ZnIrRhNb (F-43m) by r2SCAN → Zn 3d orbital occupancy per atom 10, occupied Zn 3d band center relative to the Fermi level -7.71 eV
Ni4Au2Si7 (C2/m), (001) surface, ending in Au over Ni by r2SCAN → electron work function 4.96 eV
Ba2MgB6O12 (R-3), Cr on Mg's site by r2SCAN with HSE06 band edges (remark: further charges may be stable) → emission linewidth at 300 K for hole capture by the 0 charge state 0.92 eV
Ir8BaP4 (I4/m) by PET-OMat-S (machine-learned potential) → C44 88.40 GPa, Poisson's ratio (Hill) 0.340, aggregate compressional wave velocity V_P 4.652 km s⁻¹, aggregate shear-wave velocity V_S 2.293 km s⁻¹, Θ_D (elastic) 298.9 K
CdSiTeO6 (P-31c) by r2SCAN → energy above the convex hull 19 meV per atom, cohesive energy of the solid 4.57 eV per atom, density 5.90 g cm⁻³, E_form (SOC) -1.773 eV per atom
La2SiO4Se (Pbcm), (001) face by r2SCAN → surface energy γ 0.86 J/m^2
CsTeSe3 (P21/c), Sb atom occupying a Se lattice site, crystallographic site 4e, x/a = 0.45, y/b = 0.2, z/c = 0.58 by HSE06 → ε(+/0) − E_v 0.26 eV, E_c − ε(+/0) 1.05 eV, ε(0/-) − E_v 0.37 eV, E_c − ε(0/-) 0.93 eV
GaRhSb (F-43m) by r2SCAN → atomic volume 19.2 Å^3/atom
HgC4N3H5Cl2 (P21/m) by r2SCAN → electronic band gap at the r2SCAN level without SOC 2.88 eV
CdPo (cadmium polonide) (F-43m) by PET-MAD-S 1.6 (machine-learned potential) → atomic volume 38.0 Å^3/atom [expt.: volume 37.01 Å³/atom (diffraction)]
non-crystalline 44.4B2O3·38.7SiO2·16.9Y2O3 by r2SCAN+rVV10 (remark: a learned potential made the glass) → constant-volume specific heat (harmonic approximation, 100 K) 0.259 J/(g K), constant-volume specific heat (harmonic approximation, 150 K) 0.388 J/(g K), constant-volume specific heat (harmonic approximation, 200 K) 0.497 J/(g K), constant-volume specific heat (harmonic approximation, 250 K) 0.588 J/(g K), constant-volume specific heat (harmonic approximation, 300 K) 0.665 J/(g K), constant-volume specific heat (harmonic approximation, 400 K) 0.786 J/(g K)
Pd3ZnAg4O8 (C2/m) by r2SCAN → atomic volume 13.1 Å^3/atom
Fm-3m InTe(100) on R-3m SrZrN2(10-14) by r2SCAN+rVV10 with HSE06 band edges (remark: this method failed a lab check: a barrier's change between two metals on one substrate) → electron Schottky barrier 0.69 eV, hole Schottky barrier 0.46 eV
Co2MnSi(110) (Fm-3m)/PtSn(10-10) (P63/mmc) by r2SCAN+rVV10 → separation work 2.58 J/m^2, shortest interfacial contact distance 2.38 Å, ΔΦ (Co2MnSi relative to PtSn) 0.202 eV
TlSnCl3 (thallium tin trichloride) (R-3) by rVV10 (remark: without LO-TO splitting) → top zone-centre optical mode 224 cm-1
Sn13Ni4Ca7 (P4/m), (110) face, Ca3Sn termination above Sn by r2SCAN → electron work function 2.46 eV
C20H36BrCuN4 (I-4m2) by r2SCAN+rVV10 → effective mass of electrons in the (001) plane 9.0 m0, conduction-band effective mass along c 3.6 m0
LiZnPO4·H2O (Pca21) by r2SCAN → electron DOS mass m_de 0.53 m0, 300 K effective density of conduction-band states N_C 9.6e+18 per cm³, ΔE to next CB 0.41 eV, effective mass (holes) 18 m0, valence band DOS mass 15 m0, hole effective density of states (Nv) at 300 K 1.5e+21 per cm³
AgCsTe (P63/mmc) by an optimally tuned hybrid (PBE-based) → tuned short-range Fock exchange fraction α 38.4 %, spread Ω of the Wannier function used in the optimal tuning 3.75 Å²
CuBaSi (Pnma) by r2SCAN → atomic volume 26.4 Å^3/atom
Ni4Sc3Si4 (Immm) by r2SCAN+rVV10 → B_0 154 GPa
ZrSi2O6 (C2/c), (11-1) face by r2SCAN → surface energy γ 1.00 J/m^2
ordered Hf0.5Zr0.5O2 (Pc), pair made of a F atom occupying an O lattice site and a Sr atom occupying a Hf lattice site, chemically ordered alloy by HSE06 → ε(-/3-) − E_v 5.47 eV, E_c − ε(-/3-) 0.11 eV
YLiSe2 (P3m1) by PBEsol → direction-averaged hole mass m_h (harmonic mean) 0.440 m0, Voigt–Reuss–Hill shear modulus 10.14 GPa, Hill Young's modulus E_H 28.07 GPa, C11 85.12 GPa, C12 24.46 GPa
SnCdK2 (Cmcm) by r2SCAN → electric field gradient V_zz at Sn -4.96 ×10²¹ V/m², asymmetry parameter η of the Sn EFG tensor 0.77
NiIrO4 (I41md), (110) surface, ending in 2 O over NiIr by r2SCAN → mean tensile surface stress (τ_11 + τ_22)/2 1.5 N/m
YRbFr2Br6 (Fm-3m) by r2SCAN+rVV10 → nearest-neighbour Y–Br distance 2.77 Å, nearest-neighbour Rb–Br distance 3.18 Å, nearest-neighbour Fr–Br distance 4.21 Å
Ti9ZrSc8B36 (R-3m) by r2SCAN → net spin moment 0.00 μB per atom
HgB2F6 (C2/c) by r2SCAN+rVV10 → asymmetry parameter η of the B EFG tensor 0.07
MoO3(100) (Pnma)/Sn2S3(001) (Pnma) stack by r2SCAN+rVV10 with HSE06 band edges → VBO (MoO3 relative to Sn2S3) -2.34 eV, CBO (MoO3 relative to Sn2S3) -0.36 eV
KB3S5 (P1), +1.2% axial strain in the [010] direction by r2SCAN → elastic strain energy 1.203 meV per atom, σ_uniaxial (tensile > 0) 1.544 GPa
ScSeS (P-1), free carriers (electrons) by HSE06 + SOC → Seebeck coefficient (1e+18 cm⁻³ doping, 300 K) -650 uV/K, Seebeck coefficient (1e+19 cm⁻³ doping, 300 K) -452 uV/K, Seebeck coefficient (1e+20 cm⁻³ doping, 300 K) -258 uV/K, Seebeck coefficient (1e+21 cm⁻³ doping, 300 K) -75 uV/K